Q: What does r2SCAN+U give for VLi3O4 in Pmn21, orthorhombic?
A: The volume is 10.5 Å³ per atom.
In the lab, it shows a volume of 10.65 Å³/atom (diffraction).

Q: What does DFT-LDA give for AlIr2Nb in P4/mmm, tetragonal?
A: The volume is 14.2 Å³ per atom.

Task: estimate the r2SCAN+rVV10 result for YNi3Be2 in P6/mmm.
Answer: volume 12.1 Å³ per atom

Q: What does r2SCAN+rVV10 give for RhLaSe in P213, cubic?
A: The volume is 23.0 Å³ per atom.

Q: What does vdW-DF give for 2H-ZnS (-1% uniaxial strain along [0001])?
A: The volume is 21.6 Å³ per atom.
When unstrained ZnS (P63mc) is measured, the volume is 19.81 Å³/atom (diffraction).

Task: estimate the PET-OMat-S (machine-learned potential) result for ordered Sc0.5Al0.5N in P4/nmm, tetragonal.
Answer: volume 10.2 Å³ per atom

Task: estimate the r2SCAN+rVV10 result for InLuSe2 in R-3m, rhombohedral.
Answer: volume 26.9 Å³ per atom

Task: estimate the r2SCAN meta-GGA result for SnTi3C in Pm-3m, cubic.
Answer: volume 15.1 Å³ per atom

Q: What does r2SCAN meta-GGA give for AlB2N2P in P3m1, trigonal?
A: The volume is 9.6 Å³ per atom.

Task: estimate the r2SCAN meta-GGA result for IrLaSiH in P4/nmm, tetragonal.
Answer: volume 16.9 Å³ per atom

Task: estimate the r2SCAN meta-GGA result for AlRbBr4 in Pnma, orthorhombic.
Answer: volume 36.5 Å³ per atom

Task: estimate the HSE06+D3 result for alpha-HgI2 in P42/nmc.
Answer: volume 38.6 Å³ per atom
Experimentally, it has a volume of 39.46 Å³/atom (diffraction).

Task: estimate the DFT (PBE) result for Cu3VWO7 in R3m.
Answer: volume 58.2 Å³ per atom

Task: estimate the DFT (PBEsol) result for hcp Hf in P63/mmc (+2% biaxial strain in the (0001) plane).
Answer: volume 22.2 Å³ per atom
In experiments on unstrained Hf (P63/mmc), the volume is 22.38 Å³/atom (diffraction).

Task: estimate the r2SCAN+rVV10 result for Ac4Sb3Br in Pm-3m, cubic.
Answer: volume 37.0 Å³ per atom

Q: What does r2SCAN meta-GGA give for UPtAs in P63/mmc?
A: The volume is 21.0 Å³ per atom.